r2SCAN+rVV10 predicts that La$_7$Br$_{12}$Cl (R$\bar{3}$) has a G-modulus of 14.6 GPa, an elastic modulus (E) of 37.4 GPa, a Poisson's ratio σ of 0.28, a theoretical density of 4.98 g cm⁻³, a bulk modulus of 28.1 GPa and a universal anisotropy index A^U of 1.6.
r2SCAN+U predicts that CrVMoO$_6$ (P4$_2$nm) has a G-modulus of 123 GPa, an elastic modulus (E) of 316 GPa, a Poisson's ratio σ of 0.29, a theoretical density of 5.27 g cm⁻³, a bulk modulus of 246 GPa and a universal anisotropy index A^U of 1.2.
DFT (r2SCAN) gives Mg3ZrRh2 (Amm2) a G-modulus of 45.4 GPa, an elastic modulus (E) of 114 GPa, a Poisson's ratio σ of 0.26, a theoretical density of 5.70 g cm⁻³, a bulk modulus of 74.1 GPa and a universal anisotropy index A^U of 2.0.
DFT (r2SCAN) gives TiSi (Cmcm) a G-modulus of 98.6 GPa, an elastic modulus (E) of 244 GPa, a Poisson's ratio σ of 0.24, a theoretical density of 4.27 g cm⁻³, a bulk modulus of 153 GPa and a universal anisotropy index A^U of 0.72. As measured, TiSi (Pnma) has a Young's modulus of 255 GPa (polycrystal, nanoindentation at 50 mN) and a density of 4.21 g/cm³ (X-ray).